{"compound": "TiPt2S3Se3", "space_group": "Cm, No. 8", "system": "-2.25% (001) biaxial strain", "method": "LDA", "calculated lowest direct bandgap [eV]": 0.320}
{"compound": "InS", "space_group": "Pnnm, No. 58", "system": "-1.2% (100) biaxial strain", "method": "r2SCANh", "remark": "doubtful: the result may owe much to the strain of another method's geometry", "calculated lowest direct bandgap [eV]": 2.747, "measured": "unstrained InS (orthorhombic, Pnnm): smallest direct gap 2.58 eV (single crystal, 10 K, optical absorption)"}
{"compound": "MgZn3O4", "space_group": "P-43m, No. 215", "method": "LDA", "calculated lowest direct bandgap [eV]": 1.297, "measured": "MgZn3O4 (alloy, P63mc): band gap 3.83 eV (film, optical absorption)"}
{"compound": "Cd2AlBiO6", "space_group": "R3, No. 146", "method": "HSE06", "calculated lowest direct bandgap [eV]": 2.385}
{"compound": "SiC2N4", "space_group": "Pn-3m, No. 224", "system": "ε_biax = +3% in the (001) plane, all other strains zero", "method": "WC", "calculated lowest direct bandgap [eV]": 3.911}
{"compound": "rock-salt PbSe", "system": "shear strain of +4.5% between the [110] and [001] directions", "method": "GW (G0W0 from HSE06)", "calculated lowest direct bandgap [eV]": 0.906, "measured": "unstrained PbSe (rocksalt, Fm-3m): smallest direct gap 0.29 eV (300 K, direct)"}
{"compound": "AlB2N3", "space_group": "Cmc21, No. 36", "system": "+3% (001) biaxial strain", "method": "HSE06", "calculated lowest direct bandgap [eV]": 5.539}
{"compound": "InGa3As4", "space_group": "I-42m", "system": "at 1.5 GPa", "method": "HSE06", "calculated lowest direct bandgap [eV]": 1.101, "measured": "In0.25Ga0.75As (alloy, F-43m): band gap 1.18 eV (film, strained on GaAs, optical measurement)"}
{"compound": "C3Se8", "space_group": "P-1, No. 2", "system": "pressure: 1 GPa", "method": "LDA", "calculated lowest direct bandgap [eV]": 1.086}
{"compound": "LiAgWO4", "space_group": "I-4, No. 82", "method": "HSE06", "calculated lowest direct bandgap [eV]": 4.843}
{"compound": "Mo2S2SeTe", "space_group": "C2/m, No. 12", "system": "2D slab, 1L", "method": "HSE06+D3", "calculated lowest direct bandgap [eV]": 2.026}
{"compound": "Au2InGaS4", "space_group": "I-4, No. 82", "system": "cell parameters taken from Ag2InGaS4", "method": "HLE17", "calculated lowest direct bandgap [eV]": 0.510}
{"compound": "Y2H2FBr3", "space_group": "P3m1, No. 156", "method": "r2SCAN", "calculated lowest direct bandgap [eV]": 4.144}
{"compound": "BaSiSe3", "space_group": "C2/m", "system": "(001) surface, 5.3 Å film", "method": "r2SCAN", "calculated lowest direct bandgap [eV]": 3.038}
{"compound": "Sc3In2Al2N7", "space_group": "R3m, No. 160", "method": "r2SCANh+SOC", "calculated lowest direct bandgap [eV]": 2.516}
{"compound": "Sr2BiI", "space_group": "R-3m", "method": "HSE06", "calculated lowest direct bandgap [eV]": 1.587, "hole effective mass (harmonic mean over directions) [m_0]": 0.413, "Hill-averaged shear modulus G_H [GPa]": 12.41, "VRH-averaged elastic modulus E [GPa]": 31.20, "C11 [GPa]": 43.46, "C12 [GPa]": 14.56}
{"compound": "K2HgTiSe4", "space_group": "I-42m, No. 121", "method": "HSE12", "calculated lowest direct bandgap [eV]": 3.155, "hole effective mass (harmonic mean over directions) [m_0]": 1.150}
{"compound": "MgTe", "space_group": "Fm-3m, No. 225", "method": "LDA", "calculated lowest direct bandgap [eV]": 1.968, "measured": "MgTe (F-43m): band gap 3.67 eV (2 K)"}
{"compound": "BaSrPCl", "space_group": "R3m", "method": "optB88-vdW", "calculated lowest direct bandgap [eV]": 1.520}
{"compound": "InAl6N7", "space_group": "R3m, No. 160", "system": "uniaxial [0001] strain of +1%", "method": "HSE12s", "calculated lowest direct bandgap [eV]": 2.525}
{"compound": "PbCd2SeTe2", "space_group": "P3m1, No. 156", "method": "r2SCAN", "calculated lowest direct bandgap [eV]": 0.746}
{"compound": "delafossite AgAlO2", "space_group": "R-3m, No. 166", "system": "-0.75% (10-10) biaxial strain", "method": "mTASK", "calculated lowest direct bandgap [eV]": 3.874}
{"compound": "HgP2", "space_group": "Cm", "method": "HSE06", "calculated lowest direct bandgap [eV]": 1.154, "hole effective mass (harmonic mean over directions) [m_0]": 1.183}
{"compound": "Ge2Sn2TeSSe2", "space_group": "Cm", "system": "at 1 GPa", "method": "HSE06", "calculated lowest direct bandgap [eV]": 0.830}
{"compound": "KNa2Au3P2", "space_group": "R-3m, No. 166", "system": "shear strain of +4.5% between the [1-100] and [0001] directions", "method": "r2SCAN", "calculated lowest direct bandgap [eV]": 0.792}
{"compound": "CaY2SnO6", "space_group": "R3, No. 146", "system": "ε_biax = +4.5% in the (10-10) plane, all other strains zero", "method": "HSE06", "calculated lowest direct bandgap [eV]": 4.868, "total energy per atom referenced to zero strain [meV/atom]": 48.35, "mean in-plane stress σ_∥ (positive = tensile) [GPa]": 11.29}
{"compound": "AuGaSeTe", "space_group": "Cc, No. 9", "method": "HSE06", "remark": "doubtful: it relaxed to a cell whose proportions differ from the given one's by over 8%", "calculated lowest direct bandgap [eV]": 1.000, "hole effective mass (harmonic mean over directions) [m_0]": 0.212}
{"compound": "B3 BeSe", "method": "AM05", "calculated lowest direct bandgap [eV]": 4.350, "measured": "smallest direct gap 5.5 eV (zincblende, direct gap at zone centre)"}
{"compound": "YScGa2N4", "space_group": "I-4m2, No. 119", "method": "r2SCAN", "calculated lowest direct bandgap [eV]": 1.935}
{"compound": "Lu2Sc3GaN6", "space_group": "Pm", "method": "HSE06", "calculated lowest direct bandgap [eV]": 1.273}
{"compound": "Ca2TiO4", "space_group": "P4122", "method": "HSE06", "calculated lowest direct bandgap [eV]": 4.947}
{"compound": "BeHg3S4", "space_group": "I-42m", "method": "evGW0@r2SCAN", "calculated lowest direct bandgap [eV]": 1.376}